Computed values

We ran HSE06 on ClHIPm in R3m (remark: 4f levels left out) and found that its calculated least direct gap is 4.43 eV, its calculated band gap with spin-orbit coupling is 4.04 eV and its calculated least direct gap with spin-orbit coupling is 4.14 eV.

When FeIrMgO6 in P-31c is calculated with r2SCAN+U, the percent change of axes for 1 percent of volume (a) is 0.27 and the percent change of axes for 1 percent of volume (c) is 0.45.

When CsPPbSe4 (010) in Pnma (terminated by a half layer of Se over CsPbPSe2, from the bulk band edges) is calculated with HSE06, the surface ionization energy is 5.61 eV.

When Au2CuLa2Pt3 in Cm (+1.2% isotropic strain within the (001) plane) is calculated with PBEsol, the volume is 19.9 Å³/atom.

When BaMnTeO6 in P312 (at 600 K) is calculated with r2SCAN+U, the median speed (heat carriers along the worst direction) is 1.9 km/s and the median lifetime (heat carriers along the worst direction) is 7.0 ps.

When Na2BaOsO5 in Immm is calculated with r2SCAN, the electrons per atom (filled shells, Ba 5p) is 5.9, the band centre from the valence band top (filled shells, Ba 5p) is -11.98 eV, the electrons per atom (filled shells, Os 5d) is 5.1, the band centre from the valence band top (filled shells, Os 5d) is -5.37 eV, the electrons per atom (filled shells, O 2p) is 5.0 and the band centre from the valence band top (filled shells, O 2p) is -3.38 eV.

We ran r2SCAN+rVV10 on CuSr in P63/mmc and found that its interband ε2 (3 eV) is 4.3 and its interband ε2 (5 eV) is 2.2.

When CH3O3PPb in R-3 is calculated with r2SCAN+rVV10, the field gradient Vzz (Pb) is -24.5 ×10²¹ V/m², the field gradient's asymmetry (Pb) is 0.22, the field gradient Vzz (C) is -0.181 ×10²¹ V/m², the field gradient's asymmetry (C) is 0.79, the field gradient Vzz (P) is 1.30 ×10²¹ V/m² and the field gradient's asymmetry (P) is 0.57.

When ZnAlPS in R3m is calculated with r2SCAN, the density is 3.22 g/cm³, the energy above competing phases is -10 meV/atom and the cohesive energy is 3.72 eV/atom.

We ran r2SCAN on CaLa3Cu2 in Pmc21 and found that its interband ε2 (0.5 eV) is 62, its interband ε2 (0.75 eV) is 47, its interband ε2 (1 eV) is 37, its interband ε2 (1.25 eV) is 35, its interband ε2 (1.5 eV) is 27 and its interband ε2 (2 eV) is 18.

We ran HSE06 on Ca3Mn2O7 in Cmc21 and found that its sizes of the largest moments within atomic spheres (Mn) is 2.55 μB.

We ran r2SCAN+rVV10 on C7H7N3O6 in P-1 and found that its mean electron effective mass is 6.50 m_e.

We ran r2SCAN on C_i migration in cuprite Cu2O (q=0) (remark: In r2SCAN the search met a form with two or more host atoms on other elements' sites, 1.3 eV under the path's top; this method missed its lab check) and found that its migration barrier (in all three dimensions) is 1.34 eV.

We ran r2SCAN on BaCuPS4 in I-4 and found that its refractive indices for light polarised (across c) is 2.358 and its refractive indices for light polarised (along c) is 2.165.

When AgCuGeHgSe4 in I-4 is calculated with r2SCAN+rVV10, the bulk over shear modulus is 3.51, the longitudinal sound speed is 3.60 km/s, the transverse sound speed is 1.63 km/s, the mean sound speed is 1.84 km/s, the Debye temperature is 189 K and the minimum lattice thermal conductivity is 0.45 W/(m K).

We ran r2SCAN on AlF4Tl in P4/mmm and found that its formation energy is -3.26 eV/atom.

We ran HSE06 on BiIn2O6Y in P-6m2 and found that its calculated smallest direct gap is 3.434 eV.

We ran r2SCAN on AlGaO2Ti4 in P-6m2 and found that its interband ε2 (0.5 eV) is 34, its interband ε2 (0.75 eV) is 32, its interband ε2 (1 eV) is 28, its interband ε2 (1.25 eV) is 30, its interband ε2 (1.5 eV) is 29 and its interband ε2 (2 eV) is 29.

When Ti2Nb2CN3 in P4/mmm is calculated with HSE06, the density of states within about 0.4 eV of the Fermi level is 0.354 states/eV per atom.

When GeSi6Sn in Pmm2 (+3% [010]/[001] shear strain) is calculated with HSE06, the calculated smallest direct gap is 0.817 eV, the energy relative to the unstrained cell is 4.323 meV/atom and the shear stress is 2.098 GPa.

Measurements on Nd2O3 (Ia-3) find a density of 6490 kg/m³ (cubic). We ran HSE06 on Nd2O3 in Ia-3 and found that its density is 6.50 g/cm³ and its energy above competing phases is -494 meV/atom.

We ran r2SCAN with HSE06 band edges on C on O's site in Al4CO4 in Cmc21 (site 4a at 0 0.2 0.84, in the growth that favours it most) and found that its formation energy with Fermi level at valence band top (charge +4) is -0.49 eV, its formation energy with Fermi level at valence band top (charge +3) is -0.02 eV, its formation energy with Fermi level at valence band top (charge +1) is 2.16 eV, its formation energy with Fermi level at valence band top (charge 0) is 4.08 eV, its formation energy with Fermi level at valence band top (charge -1) is 6.44 eV and its formation energy with Fermi level at valence band top (charge -2) is 11.01 eV.

We ran r2SCAN+rVV10 on BaSrMnSe3 in Pnma and found that its nearest neighbours (Mn–Se) is 2.49 Å, its nearest neighbours (Sr–Se) is 3.19 Å and its nearest neighbours (Ba–Se) is 3.22 Å.

When H_i in IrSbTe in P213 (optimal growth conditions for forming the defect) is calculated with r2SCAN with HSE06 band edges, the formation energy with Fermi level at valence band top (charge +1) is 0.52 eV, the formation energy with Fermi level at valence band top (charge 0) is 1.75 eV and the formation energy with Fermi level at valence band top (charge -1) is 3.10 eV.

Experiment gives GeS (Pnma) a volume of 20.48 Å³/atom (diffraction). When GeS in R3m is calculated with r2SCAN+rVV10, the volume is 20.6 Å³/atom.

When Ca2PPd2Pt6 in Amm2 is calculated with r2SCAN, the interband ε2 (0.5 eV) is 87, the interband ε2 (0.75 eV) is 52, the interband ε2 (1 eV) is 38, the interband ε2 (1.25 eV) is 34, the interband ε2 (1.5 eV) is 32 and the interband ε2 (2 eV) is 22.

We ran r2SCAN+rVV10 and r2SCAN on Cu2RbSe4Ta in Ama2 and found that its largest shear thickness coupling k2 is 3.3 %, its largest clamped film e31f is 0.23 C/m² and its largest harvesting figure is 0.69 GPa.

We ran HSE06 on As2BaCa in P-6m2 and found that its electronic permittivity is 7.11, its refractive index is 2.67, its birefringence is 0.569, its reflectance below the gap is 0.207 and its electronic polarisability is 19.9 Å³ per formula unit.

When BaK2PaTe4 in P2/m is calculated with r2SCAN+rVV10, the electron mass (along b) is 4.7 m_e.

When neutral Vac_Cu in CuInO5P in Pnma (Cu-rich conditions) is calculated with r2SCAN, the unrelaxed formation energy is 4.58 eV and the change of net moment is 1 μB.

We ran HSE06 on Zr3O in R-3c (+1.5% uniaxial strain along [11-20]) and found that its calculated band gap is 0.00 eV.

We ran r2SCAN on Cr2CsO8Y in P-3m1 and found that its nearest neighbours (Cr–O) is 1.60 Å, its nearest neighbours (Y–O) is 2.24 Å and its nearest neighbours (Cs–O) is 3.26 Å.